First-principles data

| Compound | Symmetry | System | Theory | Remark | Result | observed |
|---|---|---|---|---|---|---|
| RbF·H2O | Pnma | (100) slab, O termination above 2 H, from the bulk band edges | HSE06 | - | surface electron affinity χ 1.58 eV | - |
| trigonal CaMg2N2 (0001) on an orthorhombic Zn2SnO4 (101) [spinel (111)] substrate | - | - | r2SCAN+rVV10 | - | ideal work of separation 2.01 J m⁻²; smallest cross-interface atomic separation 1.85 Å; interface dipole potential step ΔV 0.119 eV | - |
| K2AgRhBr6 | P-3m1 | - | r2SCAN+rVV10 shifted to the HSE06 gap | - | RI (long-wavelength limit) 1.99; optical permittivity ε_opt 3.96; n(589 nm) 2.11; birefringence in the long-wavelength limit 0.005; birefringence at 589 nm 0.030; threshold energy for direct absorption of 1 per micrometer 2.48 eV | - |
| LiNbO3-type FeInO3 | R3c | - | r2SCAN+U, at 0 K, by one route | - | spontaneous polarization 91.1 μC/cm2 | - |
| BiMoO4F | C2/m | - | r²SCAN | - | averaged Bi self-IFC 182 N/m; averaged Mo self-IFC 972 N/m; averaged O self-IFC 240 N/m; averaged F self-IFC 81 N/m | - |
| Sm-type thulium | - | - | r²SCAN | - | volume per atom 30.3 Å^3/atom | Tm (P63/mmc): volume = 30.27 Å³/atom (diffraction) |
| amorphous BaO/Al2O3-doped HfO2 (12.6 mol% BaO and 4.7 mol% Al2O3) | - | - | r2SCAN with HSE06's shift | a learned potential made the glass | calculated Tauc optical gap 5.565 eV; n at 633 nm 1.997 | - |
| SrMg2VF8 | Cmmm | - | HSE06 | - | optical permittivity ε_opt 2.06; refraction index 1.44; birefringence Δn 0.042; electronic zero-frequency reflectivity R(0) 0.032; electronic polarizability αe 9.86 Å³ per formula unit | - |
| CsDyS4 | P4/nbm | S-site Br (Br(S)) | HSE06 | 4f levels left out | trap level Et − Ev (0/+1) 0.64 eV; trap depth Ec − Et (0/+1) 1.35 eV; trap level Et − Ev (−1/0) 0.70 eV; trap depth Ec − Et (−1/0) 1.29 eV | - |
| MgTa4Ir5 | P4/mmm | - | r²SCAN | - | real part of the dielectric function at 633 nm 9.3; dielectric loss factor ε″ at 633 nm wavelength 18 | - |
| columbite-type zinc metavanadate | - | calculated at 300 K | r²SCAN | - | 50% thermal conductivity accumulation frequency at 100 nm grain size 83 cm^-1; 90% thermal conductivity accumulation frequency at 100 nm grain size 317 cm^-1 | - |
| NbSn2PtSe8 | P2/m | - | rVV10 | - | volume per atom 25.4 Å^3/atom | - |
| double perovskite NaCa2IO6 | - | interstitial O (O(i)), reservoirs: phases into which the host would decompose | r2SCAN with HSE06 band edges | - | ΔHf (EF = E_VBM + Eg/2) 2.59 eV | - |
| CoNi8 | I4/mmm | - | r²SCAN | - | real part of the dielectric function at 633 nm -13; dielectric loss factor ε″ at 633 nm wavelength 23 | - |
| CdAl4As4S | R3m | - | Boltzmann equation in r2SCAN | - | off-diagonal fraction κOD/κL at room temperature (BTE, r2SCAN) 0.47 %; ratio of κL in the most conductive direction to that in the least conductive at room temperature (Boltzmann transport, r²SCAN) 2.94; worst-direction phonon thermal conductivity kph at room temperature (Boltzmann transport, r2SCAN) 8.72 W m⁻¹ K⁻¹; mean ratio of phonon line width to phonon frequency at room temperature (DFT-BTE, r2SCAN) 0.53 %; average lattice thermal conductivity at room temperature from the Boltzmann transport equation with r2SCAN 20.01 W m⁻¹ K⁻¹; r2SCAN orientationally averaged lattice thermal conductivity κ_lat for 20 nm grains at room temperature 4.38 W m⁻¹ K⁻¹ | - |
| Ga4AlSb3As2 | Imm2 | - | HSE06 | - | calculated smallest valence-to-conduction band gap at the same k-point 0.824 eV; harmonic average of the effective mass of holes over crystal directions 0.127 m₀ | - |
| Gd2Cu(SO4)2(TeO3)2 | P-1 | - | r2SCAN+U | - | volume per atom 13.6 Å^3/atom | volume = 13.49 Å³/atom (100 K, diffraction) |
| Sc4Ni2Sn5 | P2/m | - | r²SCAN | - | Sc 3d electron count per atom (filled states) 2.0; band center ε_3d − EF of occupied Sc states -2.12 eV; Ni 3d electron count per atom (filled states) 8.9; band center ε_3d − EF of occupied Ni states -2.18 eV; Sn 5s electron count per atom (filled states) 1.5; band center ε_5s − EF of occupied Sn states -7.70 eV | - |
| Cd2GaSbS2 | Cmc21 | (010) slab | r2SCAN+rVV10 | - | E_surf 0.53 J m⁻² | - |
| In2NP | P3m1 | biaxial ε∥ = +1.5%, (0001) plane | vdW-DF3-opt2 | without LO-TO splitting | highest-frequency Γ mode without LO–TO splitting 509 cm^-1 | - |
| La3AuGa2 | P4/mmm | - | r²SCAN | - | formation energy per atom -0.68 eV atom⁻¹ | - |
| Ti4FeC3 | Pmma | - | r²SCAN | - | theoretical density 5.05 g/cc; decomposition energy (negative if stable) 131 meV per atom; cohesive energy per atom 6.49 eV atom⁻¹; electronic DOS g(EF) 0.36 per eV per atom | - |
| ilmenite-type calcium stannate | - | Sn-site Se (Se(Sn)), 1/6 substitution | HSE06 | - | calculated largest energy gap near the Fermi level 3.636 eV; calculated electronic gap between occupied and empty levels 3.636 eV | undoped CaSnO3 (R-3): band gap = 4.4 eV (powder, optical absorption) |
| rutile-type zinc fluoride | - | interstitial Zn (Zn(i)) | HSE06 | further charges may be stable | trap level Et − Ev (0/+2) 5.15 eV; trap depth Ec − Et (0/+2) 1.01 eV | - |